First-principles data

L12 CrPt3 (space group Pm-3m), -0.75% biaxial strain parallel to (001) by HSE => density of states within about 0.2 eV of the Fermi level 0.643 states/eV per atom, spin polarisation near the Fermi level 18.26 %, largest spin moment on one atom 3.414 μB, energy relative to the unstrained cell -11.70 meV/atom, mean in-plane stress, positive in tension -2.478 GPa [experiment: unstrained CrPt3 (Pm-3m): ordered moment 2.88 μB (for Cr, polarized neutron diffraction)]
Au3Cu(100) slab (space group I4/mmm), 5.9 Å thick film by HSE12s (remark: doubtful) => density of states within about 0.2 eV of the Fermi level 0.284 states/eV per atom
Ir7Pb (space group Fm-3m) by SG4 (remark: doubtful) => density of states within about 0.2 eV of the Fermi level 0.771 states/eV per atom
Mo3V (space group Fm-3m) by r2SCAN+rVV10 => density of states within about 0.2 eV of the Fermi level 0.510 states/eV per atom, mean Fermi velocity 6.658 10⁵ m/s
VZn5 (space group P2/m), fixed ZrZn5 cell by r²SCAN => density of states within about 0.2 eV of the Fermi level 0.407 states/eV per atom
Ga5Zn (space group Cmmm) by r2SCAN+SOC => density of states within about 0.2 eV of the Fermi level 0.330 states/eV per atom
ScYZr (space group P3m1) by DFT-LDA => density of states within about 0.2 eV of the Fermi level 1.287 states/eV per atom, mean Fermi velocity 2.499 10⁵ m/s
CuRu4 (space group I4/m) by DFT-LDA => density of states within about 0.2 eV of the Fermi level 1.282 states/eV per atom